First-principles data

With r2SCAN meta-GGA, we obtain for Li₄InTaO₆ (C2) a mean atomic volume of 10 Å³ per atom.
With r2SCAN+rVV10, we obtain for CsAgPb₂Cl₆ (P1) a mean atomic volume of 31 Å³ per atom.
Calculations on SrCaSn₆ (R-3m) with r2SCAN meta-GGA yield a mean atomic volume of 29 Å³ per atom.
Calculations on TaCoGe (F-43m) with r2SCAN meta-GGA yield a mean atomic volume of 15 Å³ per atom.
With r2SCAN+rVV10, we obtain for Ag₂InSbO₆ (Pnnn) a mean atomic volume of 12 Å³ per atom.
With r2SCAN+D3(BJ)-ATM, we obtain for In3AlP3As (Amm2) (-1.2% biaxial strain in the (010) plane) a mean atomic volume of 24 Å³ per atom.
Calculations on CoNiP (Pnma) with r2SCAN meta-GGA yield a mean atomic volume of 11 Å³ per atom.
With r2SCAN+rVV10, we obtain for Ba₂SrPb₂Sn₄ (Cmmm) a mean atomic volume of 32 Å³ per atom.
Calculations on PbCd₄Se₅ (Imm2) with r2SCAN meta-GGA yield a mean atomic volume of 31 Å³ per atom.
Calculations on TlNbI₃BrCl₂ (P1) with vdW-DF-cx yield a mean atomic volume of 36 Å³ per atom.
Calculations on ZnB₁₂O₁₄(OH)₁₀ (P2₁/c) with GGA-PBEsol yield a mean atomic volume of 9 Å³ per atom. Measurements on ZnB12O14(OH)10 (P21/c) find a volume of 8.94 Å³/atom (296 K, diffraction).
Calculations on RaPbBr₄ (P4/mmm) with r2SCAN+rVV10 yield a mean atomic volume of 36 Å³ per atom.